Computed values

r²SCAN+rVV10 gives CsTlSnSe3 (space group C2/m) a mean atomic volume of 35.1 Å³ per atom.
HSE12s+SOC gives PbPdF<sub>6</sub> (space group R-3) ((0001)-plane biaxial strain: -2%) (remark: doubtful: it relaxed to a cell whose proportions differ from the given one's by over 8%) a mean atomic volume of 18.6 Å³ per atom.
r²SCAN+rVV10 gives RuAg<sub>2</sub>Br<sub>4</sub>F<sub>2</sub> (space group C2/m) a mean atomic volume of 21.6 Å³ per atom.
PBEsol gives In4GaP3Sb2 (space group R3m) (-0.8% biaxial strain in the (11-20) plane) a mean atomic volume of 27.6 Å³ per atom.
optB86b-vdW gives Nb2 O8 Ti1 W1 (space group Cmmm, no. 65) a mean atomic volume of 11.4 Å³ per atom.
PET-OMat-S (machine-learned potential) predicts that Cu<sub>3</sub>AsS<sub>4</sub> (space group P-43m) has a mean atomic volume of 18.7 Å³ per atom. Experimentally, Cu3AsS4 (Pmn21) has a volume of 18.37 Å³/atom (diffraction).
BEEF-vdW predicts that Sc<sub>3</sub>S<sub>4</sub> (space group I4/mmm) ((100)-plane biaxial strain: +0.8%) has a mean atomic volume of 20.2 Å³ per atom.
r2SCAN gives NiMo<sub>5</sub>Ti<sub>6</sub> (space group Cmmm) a mean atomic volume of 15.3 Å³ per atom.